tetragonal NaCo2Ge2 (space group I4/mmm, No. 139) by DFT (r2SCAN) => largest atomic moment 0.62 μB, magnetisation 0.00 T, size of the spin polarisation at Fermi level 0.0 %, lead of parallel spins over the best other order -7 meV per magnetic atom
Mn2RhIr (space group P4/mmm) by DFT-PBE => largest atomic moment 2.91 μB, magnetisation 0.00 T, size of the spin polarisation at Fermi level 0.0 %, lead of parallel spins over the best other order -311 meV per magnetic atom
FeCoPt<sub>2</sub> (space group I-4m2, no. 119) by r²SCAN+rVV10 => largest atomic moment 3.27 μB, magnetisation 1.26 T, size of the spin polarisation at Fermi level 50 %, lead of parallel spins over the best other order 95 meV per magnetic atom
CrP<sub>2</sub> (space group C2/c, no. 15) by DFT (r2SCAN) => largest atomic moment 2.08 μB, magnetisation 0.00 T, size of the spin polarisation at Fermi level 0.0 %, lead of parallel spins over the best other order -45 meV per magnetic atom
Gd<sub>3</sub>Al<sub>11</sub> (space group Immm, no. 71) by DFT (r2SCAN) => largest atomic moment 7.16 μB, magnetisation 0.00 T, size of the spin polarisation at Fermi level 0.0 %, lead of parallel spins over the best other order -5 meV per magnetic atom
Ba<sub>2</sub>MnSbO<sub>6</sub> (space group I4/mmm, no. 139) by r²SCAN+U => largest atomic moment 3.39 μB, magnetisation 0.35 T, lead of parallel spins over the best other order 13 meV per magnetic atom
NdCrO4 (space group I41/amd) by DFT-PBE (remark: 4f moments left out) => largest atomic moment 0.74 μB, magnetisation 0.13 T, size of the spin polarisation at Fermi level 100 %, lead of parallel spins over the best other order 6 meV per magnetic atom [experiment: ordered moment = 0.66 μB (for Cr, at 2 K, by neutron diffraction, on a powder)]
NiSO<sub>4</sub> (space group Cmcm, no. 63) by DFT-PBE => largest atomic moment 1.58 μB, magnetisation 0.00 T, lead of parallel spins over the best other order -33 meV per magnetic atom [experiment: ordered moment = 2.1 μB (CrVO4 type, for Ni, neutron diffraction)]
LaY2Ni9 (space group R-3m) by DFT (r2SCAN) => largest atomic moment 0.30 μB, magnetisation 0.11 T, size of the spin polarisation at Fermi level 39 %, lead of parallel spins over the best other order 6 meV per magnetic atom
Mn<sub>2</sub>NiAl (space group P4/mmm, no. 123) by DFT-PBE => largest atomic moment 3.06 μB, magnetisation 0.00 T, size of the spin polarisation at Fermi level 0.0 %, lead of parallel spins over the best other order -60 meV per magnetic atom
Na<sub>2</sub>Ag<sub>2</sub>IrO<sub>4</sub> (space group P4<sub>2</sub>/m, no. 84) by DFT (r2SCAN) => largest atomic moment 1.08 μB, magnetisation 0.00 T, lead of parallel spins over the best other order -78 meV per magnetic atom
Cs4Mn2F11 (space group I4mm) by r²SCAN+U (remark: the magnetic order is undecided) => largest atomic moment 3.23 μB, magnetisation 0.23 T, lead of parallel spins over the best other order 0.0 meV per magnetic atom
Ac<sub>2</sub>NiTcO<sub>6</sub> (space group P4/mbm, no. 127) by r²SCAN+U => largest atomic moment 1.64 μB, magnetisation 0.00 T, lead of parallel spins over the best other order -119 meV per magnetic atom
Ta<sub>4</sub>FeSi (space group P4/mcc, no. 124) by DFT (r2SCAN) => largest atomic moment 1.58 μB, magnetisation 0.00 T, size of the spin polarisation at Fermi level 0.0 %, lead of parallel spins over the best other order -18 meV per magnetic atom
Na2FePtO4(OH) (space group C2/m) by r²SCAN+U (remark: the magnetic order is undecided) => largest atomic moment 3.99 μB, magnetisation 0.54 T, lead of parallel spins over the best other order 0.0 meV per magnetic atom
Mn<sub>2</sub>TlPb<sub>2</sub>As<sub>2</sub> (space group I4mm, no. 107) by DFT (r2SCAN) => largest atomic moment 3.93 μB, magnetisation 0.00 T, size of the spin polarisation at Fermi level 0.0 %, lead of parallel spins over the best other order -307.2 meV per magnetic atom